Simulation summary

With HSE06, we obtain for Ba2CuSbO6 in I4/mmm a calculated E_g (direct) of 1.67 eV, a bandgap calculated with spin–orbit coupling (SOC) of 0.94 eV and a calculated minimum direct band gap with spin-orbit coupling of 1.68 eV.
With HSE06+D3, we obtain for niobium trisulphide-I a calculated E_g (direct) of 1.30 eV, a crystal density of 4.36 g cm⁻³ and an energy relative to competing phases of -44 meV/atom. When it is measured, the density is 4.143 g/cm³ (distorted ZrSe3 type). When NbS3 (type II, P21/m) is measured, the band gap is 0.38 eV (Peierls (CDW) gap 2Δ, below the Peierls transition, resistivity).
Calculations on trigonal Br6LiNaPa in #163 with r2SCAN+rVV10 yield a calculated E_g (direct) of 1.27 eV and a bandgap calculated with spin–orbit coupling (SOC) of 1.03 eV.
With HSE06, we obtain for monoclinic Ce3N2Sb2 in #12 a calculated E_g (direct) of 0.58 eV, a bandgap calculated with spin–orbit coupling (SOC) of 0.28 eV and a calculated minimum direct band gap with spin-orbit coupling of 0.44 eV.
Calculations on hexagonal WSeS (tungsten sulfide selenide) in #174 with HSE06 yield a calculated E_g (direct) of 1.24 eV. In experiments on WSeS (alloy, P63/mmc), the optical gap is 1.77 eV (1 layer, micro-photoluminescence peak).
Calculations on LiCeAgSe3 in P21/m with HSE06 yield a calculated E_g (direct) of 0.81 eV, a bandgap calculated with spin–orbit coupling (SOC) of 0.64 eV and a calculated minimum direct band gap with spin-orbit coupling of 0.64 eV.
Calculations on monoclinic Cl4CoPd in #15 with r2SCAN+U+rVV10 yield a calculated E_g (direct) of 1.48 eV.
With r2SCAN+U+rVV10, we obtain for trigonal Fe3O14SbSi2Sr3 in #150 a calculated E_g (direct) of 3.21 eV.
With HSE06, we obtain for cubic CdO4Sc2 in #227 a calculated E_g (direct) of 4.49 eV.
With r2SCAN+U, we obtain for triclinic CoHO5PZn in #2 a calculated E_g (direct) of 3.58 eV.
Calculations on C10H22MgN4O16P4 in P-1 with HSE06 yield a calculated E_g (direct) of 5.82 eV and a bandgap calculated with spin–orbit coupling (SOC) of 5.77 eV.
Calculations on NaAlSe2 in I4/mcm with HSE06 yield a calculated E_g (direct) of 3.60 eV and a bandgap calculated with spin–orbit coupling (SOC) of 3.29 eV.
With HSE06, we obtain for trigonal InLaO6Te in #149 a calculated E_g (direct) of 4.77 eV, a bandgap calculated with spin–orbit coupling (SOC) of 4.67 eV and a calculated minimum direct band gap with spin-orbit coupling of 4.76 eV.
With HSE06, we obtain for triclinic F12MnSb2 in #2 a calculated E_g (direct) of 4.64 eV and a bandgap calculated with spin–orbit coupling (SOC) of 4.64 eV.
With HSE06, we obtain for orthorhombic Br6CoZn2 in #72 a calculated E_g (direct) of 4.24 eV.
With HSE06, we obtain for Ra2PbO4 in I4/mmm a calculated E_g (direct) of 2.83 eV, a bandgap calculated with spin–orbit coupling (SOC) of 2.12 eV and a calculated minimum direct band gap with spin-orbit coupling of 2.76 eV.
Calculations on monoclinic AgFeO7P2 in #14 with HSE06 yield a calculated E_g (direct) of 3.42 eV.
With HSE06, we obtain for orthorhombic BiLiMg2Te in #24 a calculated E_g (direct) of 1.85 eV.
With HSE06, we obtain for Na4Ca(CN2)3 in Im-3m a calculated E_g (direct) of 4.59 eV.
With HSEsol, we obtain for orthorhombic perovskite bismuth indate in #33 a calculated E_g (direct) of 4.31 eV, a crystal density of 8.99 g cm⁻³ and an energy relative to competing phases of 34 meV/atom.
With r2SCAN+rVV10, we obtain for Fr2IBr in R-3m a calculated E_g (direct) of 4.03 eV, a bandgap calculated with spin–orbit coupling (SOC) of 3.71 eV and a calculated minimum direct band gap with spin-orbit coupling of 3.71 eV.
Calculations on monoclinic BaF10Te2 in #15 with HSE06 yield a calculated E_g (direct) of 6.69 eV, a bandgap calculated with spin–orbit coupling (SOC) of 6.46 eV and a calculated minimum direct band gap with spin-orbit coupling of 6.59 eV.
With HSE06, we obtain for monoclinic K3Pa2RbSe6 in #12 a calculated E_g (direct) of 2.21 eV.
With HSE06 with spin-orbit coupling, we obtain for kesterite CZGeS (using the r²SCAN-relaxed structure) a calculated E_g (direct) of 1.90 eV. Experimentally, it has a band gap of 2.11 eV (10 K, optical transmission).